Computed values

Experiment gives LiCrTe2 (P-3m1) an ordered moment of 2.36 μB (for Cr, 4 K, neutron powder diffraction). With hybrid DFT (HSE06), we obtain for LiCrTe2 (space group P-3m1) (spins up-up-down) a largest on-site spin moment of 3.332 Bohr magnetons and an E − E(FM start) of -5.840 meV per Cr atom.
Calculations on tetragonal Pd₅CuAl₄ (space group P4/mmm) with DFT (r2SCAN) yield a mean Bader charge on palladium atoms of -1.52 e, a mean Bader charge on copper atoms of 0.16 e and a mean Bader charge on aluminum atoms of 1.86 e.
With DFT (r2SCAN), we obtain for tetragonal LaAuZnGa₂ (space group I4̄m2) (remark: metallic, and in good metals electrons carry most of the heat) a κe (Wiedemann–Franz, 300 K) of 43 W/mK, a ratio of bulk modulus to shear modulus of 2.14, a longitudinal wave speed cL of 4.07 km s⁻¹, a transverse sound velocity of 2.18 km s⁻¹, an average sound velocity of 2.44 km s⁻¹, a T_Debye of 266 K and a minimum lattice thermal conductivity κ_min of 0.63 W/mK.
With hybrid DFT (HSE06), we obtain for Rb3KBa4Ti4Nb4O24 (space group P3m1) a calculated smallest valence-to-conduction band separation at the same k-point of 3.80 eV and a calculated band gap including spin-orbit coupling of 3.75 eV.
With DFT (r2SCAN), we obtain for orthorhombic Sr₂AuGe₂Si (space group Fmmm) a DOS at EF with SOC of 0.14 per eV per atom.
With DFT (r2SCAN), we obtain for the (101̄0) facet of trigonal BaB₁₂H₁₂ (space group P31c) (terminated by H (out of BH₂), with half a layer of H, BH (out of BH₂) and BH beneath, from the bulk band edges) a valence band maximum below the vacuum level of 7.9 eV.
With r2SCAN+rVV10, we obtain for La6IrP2Se3 (space group C2/m) an ε2 at 0.5 eV excluding the intraband (Drude) term of 40, an ε2 at 0.75 eV excluding the intraband (Drude) term of 18, an ε2 at 1 eV excluding the intraband (Drude) term of 7.9, an ε2 at 1.25 eV excluding the intraband (Drude) term of 5.4, an ε2 at 1.5 eV excluding the intraband (Drude) term of 3.7 and an ε2 at 2 eV excluding the intraband (Drude) term of 2.0.
With DFT (r2SCAN), we obtain for monoclinic SrBiF₅ (space group C2/c) an effective mass of electrons of 1.40 m_0.
Calculations on the (100) facet of monoclinic YAlSe₃ (space group P2₁/c) with DFT (r2SCAN) yield a valence band maximum below the vacuum level of 6.7 eV.
Calculations on monoclinic Mg₈Rh₂Ga (space group C2/m) with DFT (r2SCAN) yield an ε2 at 0.5 eV excluding the intraband (Drude) term of 69, an ε2 at 0.75 eV excluding the intraband (Drude) term of 53, an ε2 at 1 eV excluding the intraband (Drude) term of 41, an ε2 at 1.25 eV excluding the intraband (Drude) term of 39, an ε2 at 1.5 eV excluding the intraband (Drude) term of 36 and an ε2 at 2 eV excluding the intraband (Drude) term of 25.
With DFT (r2SCAN), we obtain for orthorhombic La₂Rh₅Cu₅ (space group Pmmm) a compression modulus of 151 GPa.
Calculations on a neutral lanthanum antisite on the scandium site in tetragonal La₂Sc₂Ge₂N (space group I4/mmm) (35 atoms per supercell) with DFT (r2SCAN) yield a density of states within about 0.4 eV of the Fermi energy of 0.594 states/eV per atom.